WC predicts that orthorhombic Mg4Co in Ibam has a magnetic moment of 0.19 μB/atom.
r2SCAN+U+rVV10 predicts that triclinic Tl3WBr2Cl6 in P-1 has a sizes of spin moments (with spin-orbit coupling, W) of 0.65 μB and a net spin moment (with spin-orbit coupling) of 0.97 μB per formula unit.
DFT (r2SCAN) predicts that hexagonal aluminum diboride in P6/mmm has a lattice constant a of 2.995 Å, a lattice constant c of 3.263 Å, a density of 3.183 g/cm³, a mean distance to the nearest neighbour of 1.945 Å and a mean distance from Al to its 12 nearest neighbours of 2.377 Å. In the lab, AlB2 (P6/mmm) shows a = 3.006, c = 3.254 Å (295 K, powder XRD) and a density of 3.17 g/cm³ (hexagonal, X-ray density).
r2SCAN+U predicts that orthorhombic Cs2KU2O7 in Cmcm has a field gradient Vzz (K) of -0.36 ×10²¹ V/m², a field gradient's asymmetry (K) of 0.00, a quadrupole coupling size (K) of 0.527 MHz and a highest NQR line (K) of 0.263 MHz.
r2SCAN + spin-orbit coupling gives Mg5O(OH)8 in P-3m1 a r2SCAN gap with the coupling of 4.79 eV.
r2SCAN+rVV10 gives triclinic C14H32N2O8P2 in P-1 a mean Bader charge (C) of 0.58 e, a mean Bader charge (H) of 0.02 e, a mean Bader charge (P) of 1.49 e, a mean Bader charge (O) of -1.16 e and a mean Bader charge (N) of -1.33 e.
r2SCAN+D3(BJ) predicts that orthorhombic NbV2MoB4 in Amm2 has a calculated band gap of 0.00 eV.
r2SCAN+rVV10 gives tetragonal Cs2SbCl6 in I41/amd a states at the Fermi level per eV per atom of its element (Sb 5s) of 0.73, a states at the Fermi level per eV per atom of its element (Sb 5p) of 0.004 and a states at the Fermi level per eV per atom of its element (Cl 3p) of 0.28.
hybrid DFT (HSE06) predicts that Li2NaInCl6 in R3 has a calculated band gap of 5.14 eV.
DFT (r2SCAN) gives rhombohedral CaPt6Ga12 in R-3m a field gradient Vzz (Ca) of -2.47 ×10²¹ V/m², a field gradient's asymmetry (Ca) of 0.00, a quadrupole coupling size (Ca) of 2.44 MHz and a highest NQR line (Ca) of 0.523 MHz.
r2SCAN+rVV10 gives SrLaPd in Cmcm a reflectance (450 nm) of 42 %, a reflectance (550 nm) of 48 %, a reflectance (633 nm) of 55 % and a reflectance (650 nm) of 56 %.
DFT (r2SCAN) gives hexagonal La5Pb3P in P63/mcm an interband ε2 (0.5 eV) of 25, an interband ε2 (0.75 eV) of 28, an interband ε2 (1 eV) of 28, an interband ε2 (1.25 eV) of 16, an interband ε2 (1.5 eV) of 14 and an interband ε2 (2 eV) of 17.
r2SCAN+rVV10 gives trigonal GeSiAsP in P3m1 (at 300 K) a lattice thermal conductivity within one 100 nm grain (a) of 23 W/(m K), a lattice thermal conductivity within one 100 nm grain (b) of 23 W/(m K) and a lattice thermal conductivity within one 100 nm grain (c) of 1.1 W/(m K).
DFT (r2SCAN) gives trigonal PbCrPuO6 in P-31c a formation energy of -2.15 eV/atom.
r2SCAN with HSE06 band edges gives the point defect N(As) in hexagonal sodium arsenide in P63/mmc (in the growth that favours it most) (remark: further charges may be stable) a formation energy with Fermi level in mid gap of 2.29 eV.
r2SCAN+U gives the (01-12) surface of CoSn(BO3)2 in R-3 (ending in half a plane of O over half a plane of B2O2, half a plane of O and CoSn) a calculated gap at face of 3.52 eV.